| Formula | Space group | System | Method | Remark | Result | measured |
|---|---|---|---|---|---|---|
| hexagonal Mg3Pd2Sc3 | P-62m, No. 189 | - | DFT (r2SCAN) | - | elastic modulus c11 111 GPa; elastic modulus c12 61.9 GPa; elastic modulus c13 55.8 GPa; elastic modulus c33 96.8 GPa; elastic modulus c44 21.1 GPa | - |
| LaHfPd6 | P4/mmm | - | DFT (r2SCAN) | - | ΔH_f -0.85 eV per atom | - |
| P42/mmc PtS(112) with a R-3m RbSmSe2(11-20) overlayer | - | - | r2SCAN+rVV10 with HSE06 band edges | 4f levels left out | VBO (RbSmSe2 relative to PtS) -0.44 eV; CBO (RbSmSe2 relative to PtS) 0.50 eV | - |
| tetragonal Ga6MoTi | P4/mmm, No. 123 | - | DFT (r2SCAN) | - | R(450 nm) 53 %; R(550 nm) 54 %; R(633 nm) 52 %; R(650 nm) 52 % | - |
| Pb3Bi2Se6 | R-3m | - | r2SCAN+rVV10 | - | mean Bader effective charge Q_B of Pb 0.94 e; mean Bader effective charge Q_B of Bi 1.11 e; mean Bader effective charge Q_B of Se -0.84 e | - |
| non-crystalline Zr-Y-Si-O-N (cation ratio Zr:Y:Si = 67:26:7, N/(N+O) = 0.36) | - | - | r2SCAN+rVV10 | a learned potential made the glass | gravimetric density 5.334 g cm⁻³; E-modulus 126.009 GPa; mean coordination of the cations 5.926; average distance between bonded atoms 2.181 Å; formation energy -2.894 eV per atom | - |
| monoclinic As2Bi3Sc6Te | C2/m, No. 12 | - | DFT (r2SCAN) | - | nearest-neighbour Sc–As distance 2.74 Å; nearest-neighbour Sc–Bi distance 2.90 Å; nearest-neighbour Sc–Te distance 2.93 Å | - |
| monoclinic C12H12AlCl2N | P21, No. 4 | - | r2SCAN+rVV10 | - | EFG V_zz (N) -7.16 ×10²¹ V/m²; EFG asymmetry parameter η at the N site 0.04; N NQCC (absolute value) 3.54 MHz; highest NQR transition frequency for N 2.69 MHz; EFG V_zz (Al) -4.26 ×10²¹ V/m²; EFG asymmetry parameter η at the Al site 0.34 | - |
| tetragonal Ni12V3Zn | P4/mmm, No. 123 | - | DFT (r2SCAN) | - | net magnetization 0.00 μB/atom | - |
| W0.85Pt0.15Se2 | P63/mmc, No. 194 | random mixed crystal | r2SCAN+rVV10 | The cell didn't keep the structure that is given, since its atoms moved up to 1.4 Å from their sites, so its values are those of a distorted form | mixing enthalpy 46.0 meV/atom; interaction parameter of mixing Ω_mix 1.082 eV per shared site; volumetric mass density 8.89 g cm⁻³; deviation from Vegard's law, (V − V_Vegard)/V_Vegard 3.0 % | - |
| trigonal silicon carbide | P3m1, No. 156 | +3% uniaxial strain along [11-20], other dimensions held | hybrid DFT (HSE06) | - | lowest q = 0 optical phonon frequency ν_opt (minus sign if imaginary) 169.3 cm⁻¹ | - |
| Bi2MnTiO6 | Pm | - | r2SCAN+U | - | AFM ordering temperature (T_N) 8.0 K; molecular-field ordering temperature 12 K; Θ_CW -9.1 K; total magnon bandwidth W_mag 1.4 meV; fastest spin-wave speed 0.70 km/s; lowest magnon velocity 0.34 km/s | - |
| orthorhombic Ca2SSe2Sr | Immm, No. 71 | -2.4% biaxial strain in the (001) plane | hybrid DFT (HSE06) | - | calculated E_g (direct) 3.484 eV; E(ε) − E(0) 10.65 meV/atom; avg. in-plane stress (+ = tension) -2.762 GPa | - |
| tetragonal AgMgSc4 | P4/mmm, No. 123 | - | DFT (r2SCAN) | - | volume-specific absorption cross-section σ_abs/V of a small sphere in H₂O (400–700 nm) 24 μm²/μm³; volume-specific absorption cross-section σ_abs/V of a small sphere in H₂O (700–1350 nm) 7.0 μm²/μm³ | - |
| Sc3Mn3Al7Si5 | P63/mmc | - | DFT (r2SCAN) | - | average imaginary part of the interband relative permittivity (800–2500 nm) 37 | - |
| AgAlTe2 | I-42d | at 3 GPa | DFT (r2SCAN) | - | calculated band gap E_g 1.92 eV | AgAlTe2 (I-42d) at ambient pressure: band gap = 2.27 eV |
| cubic beryllium polonide | F-43m, No. 216 | start: HSE06 | GW (G0W0@HSE06) | - | calculated band gap E_g 2.57 eV | - |
| TmTc2 | P63/mmc | - | DFT (r2SCAN) | - | bulk modulus B_0 185 GPa | - |
| praseodymium ruthenate pyrochlore | - | - | DFT (r2SCAN) | 4f levels left out; 4f moments left out | band gap pressure coefficient -2.5 meV/GPa; calculated change in band gap per unit volumetric strain 0.50 eV; calculated dE_g^dir/d ln V 0.11 eV; logarithmic derivative of the magnetic moment with respect to volume 0.51; bulk modulus under hydrostatic loading 197 GPa | - |
| ScZn4 | I4/mmm | - | DFT (r2SCAN) | - | imaginary part of the interband dielectric function at 0.5 eV 76; imaginary part of the interband dielectric function at 0.75 eV 31; imaginary part of the interband dielectric function at 1 eV 25; imaginary part of the interband dielectric function at 1.25 eV 14; imaginary part of the interband dielectric function at 1.5 eV 10; imaginary part of the interband dielectric function at 2 eV 11 | - |
| copper | - | - | DFT (r2SCAN) | - | mean atomic volume 11.4 Å3/atom | volume = 11.58 Å³/atom (diffraction) |
| orthorhombic Ca2GaZn | Amm2, No. 38 | - | DFT (r2SCAN) | - | lightness (L*) 80; a* coordinate in CIELAB color space 9; CIELAB b* (+ yellow, − blue) 1; CIELAB chroma C* 9 | - |
| orthorhombic CoNi4PtW6 | Amm2, No. 38 | -1.5% biaxial strain in the (100) plane | SevenNet-0 (machine-learned potential) | - | E(ε) − E(0) 7.608 meV/atom; avg. in-plane stress (+ = tension) -5.803 GPa | - |
| rhombohedral tantalum disulfide | R3m, No. 160 | layer: kind 2 of 2 | r2SCAN+rVV10 | - | E_exfol 24.3 meV Å⁻²; layer exfoliation energy (ΔE_exf) 78 meV/atom; N(E_F) of the monolayer 0.58 per eV per atom; work function W of the 2D sheet 5.94 eV; net magnetic moment of the monolayer 0.70 μB per formula unit | - |